TaFeSe3 [#11] / r2SCAN+rVV10 / largest atomic moment 2.69 μB / magnetisation 0.00 T / size of the spin polarisation at Fermi level 0.0 % / lead of parallel spins over the best other order -147 meV per magnetic atom
BaB2O3F2 [P321] / r²SCAN (remark: without LO-TO splitting) / top optical phonon 1056 cm⁻¹
CaZn2Sb2 [P-3m1] / r²SCAN / lattice constant a 4.444 Å / lattice constant c 7.470 Å / density 5.385 g/cm³ / mean distance to the nearest neighbour 2.794 Å [measured: a = 4.434, c = 7.449 Å (trigonal CaAl2Si2 type, 173 K, single crystal x-ray diffraction)]
SrGa2ThO6 [R3] / r2SCAN, of the electrons alone, at long wavelengths / refractive index 2.103 / birefringence 0.029